{"compound": "Zr2InN", "space_group": "P63/mmc", "system": "(10-12) surface", "method": "r2SCAN+rVV10", "surface formation energy [J/m²]": 1.90}
{"compound": "Fe2AlTe4", "space_group": "Fd-3m", "method": "r2SCAN meta-GGA", "volume [A^3/atom]": 26.6}
{"compound": "half-Heusler YNiBi", "space_group": "F-43m", "method": "PET-OMAD-S (machine-learned potential)", "polycrystalline P-wave velocity [km/s]": 4.180, "polycrystalline transverse sound velocity [km/s]": 2.425, "Debye characteristic temperature from elastic data [K]": 286.9}
{"compound": "antimony tritelluride", "space_group": "#166", "system": "two-dimensional structure, 2 layers", "method": "PET-OMat-S+D3(BJ) (machine-learned potential)", "cleaving energy [J/m²]": 0.38}
{"compound": "Al2AsP", "space_group": "#156", "system": "+1.2% biaxial strain in the (0001) plane", "method": "GW (G₀W₀@PBE)", "theoretical band gap [eV]": 2.39}
{"compound": "Ni2CuZn", "space_group": "Fm-3m", "system": "(110) surface, 4.0 Å film", "method": "MACE-MPA-0 (machine-learned potential)", "surface formation energy [J/m²]": 1.39}
{"compound": "Li2PdF4", "space_group": "P21/c", "method": "r2SCAN meta-GGA", "calculated density [g/cm^3]": 3.79, "ΔE vs. competing phases [meV atom⁻¹]": 59, "cohesive energy [eV/atom]": 3.90}
{"compound": "MgSe2Tl2", "space_group": "#115", "method": "r2SCAN+rVV10, averaged at 300 K", "average hole effective mass [mₑ]": 0.48}
{"compound": "C2SiTi", "space_group": "#115", "method": "DFT (PBEsol)", "lowest q = 0 optical phonon frequency ν_opt (minus sign if imaginary) [cm⁻¹]": 255.4, "directionally averaged lattice thermal conductivity κL at 300 K [W/(m K)]": 80.74, "lattice contribution to the thermal conductivity normal to the c axis at 300 K [W/(m K)]": 96.83, "mean phonon thermal conductivity κph at 300 K, excluding phonon-isotope scattering [W/(m K)]": 87.56}
{"compound": "Na3As-type sodium antimonide", "method": "HSE06@PBE", "theoretical band gap [eV]": 1.04, "observed": "band gap = 1.1 eV (hexagonal, n-type photocathode)"}
{"compound": "cubic BAs", "space_group": "F-43m", "system": "-1.5% biaxial strain in the (001) plane", "method": "DFT-LDA", "volume [A^3/atom]": 12.9, "observed": "unstrained BAs (F-43m): volume = 13.63 Å³/atom (diffraction)"}
{"compound": "B3 beryllium telluride", "system": "+2.25% biaxial strain in the (001) plane, other dimensions held", "method": "HSE06@PBE", "theoretical smallest valence-to-conduction band gap at the same k-point [eV]": 4.378, "observed": "unstrained BeTe (zinc blende, F-43m): smallest direct gap = 4.1 eV (300 K, optical reflection)"}
{"compound": "PbSr2", "space_group": "#225", "method": "r2SCAN+rVV10", "calculated density [g/cm^3]": 4.93, "ΔE vs. competing phases [meV atom⁻¹]": 38, "cohesive energy [eV/atom]": 3.01}
{"compound": "BaWO4", "space_group": "I41/amd", "method": "HSE06 hybrid DFT", "theoretical band gap [eV]": 6.09}
{"compound": "orthorhombic CuO2Sr", "method": "rev-vdW-DF2", "calculated density [g/cm^3]": 5.30, "ΔE vs. competing phases [meV atom⁻¹]": 10, "Fermi-level density of states [per eV per atom]": 0.18, "observed": "density = 5.32 g/cm³ (single crystal, X-ray density)"}
{"compound": "Mg3O4Zn", "space_group": "#123", "system": "-0.8% biaxial strain in the (001) plane", "method": "PW91", "theoretical band gap [eV]": 2.54}
{"compound": "FeNiO4Rb2", "space_group": "#82", "method": "r2SCAN+U", "calculated density [g/cm^3]": 4.39, "ΔE vs. competing phases [meV atom⁻¹]": 24}
{"compound": "Ir2NiSi", "space_group": "#62", "method": "DFT (PBE)", "magnetic moment [Bohr magnetons per atom]": 0.00}
{"compound": "C2HgNa2O6", "space_group": "#148", "method": "HSE06 hybrid DFT", "theoretical direct gap Eg^dir [eV]": 3.98, "calculated density [g/cm^3]": 4.59, "ΔE vs. competing phases [meV atom⁻¹]": 3}
{"compound": "AlAs3BGa", "space_group": "#156", "system": "+3% biaxial strain in the (11-20) plane, other dimensions held", "method": "WC", "theoretical band gap [eV]": 0.00}
{"compound": "silicon disulfide", "space_group": "#14", "method": "HSE06+D3", "E_form [eV/atom]": -0.75, "observed": "SiS2 (Ibam): formation enthalpy = -250.6 kJ/mol (298 K)"}
{"compound": "palladium diphosphide", "space_group": "#15", "method": "PET-OMAD", "(∂P/∂T)_V at 300 K (MLIP) [MPa/K]": 1.85}
{"compound": "vacancy-ordered double perovskite rubidium hexabromotellurate", "method": "r2SCAN+rVV10", "calculated density [g/cm^3]": 4.22, "ΔE vs. competing phases [meV atom⁻¹]": -82, "cohesive energy [eV/atom]": 2.64}
{"compound": "β-K2Te2", "space_group": "P63/mmc", "method": "an independent-particle absorption spectrum (r2SCAN+rVV10, shifted to HSE06's gap)", "Δn(589 nm)": 1.242, "n at 589 nm": 2.48, "theoretical absorption onset relative to the band gap [eV]": 0.03}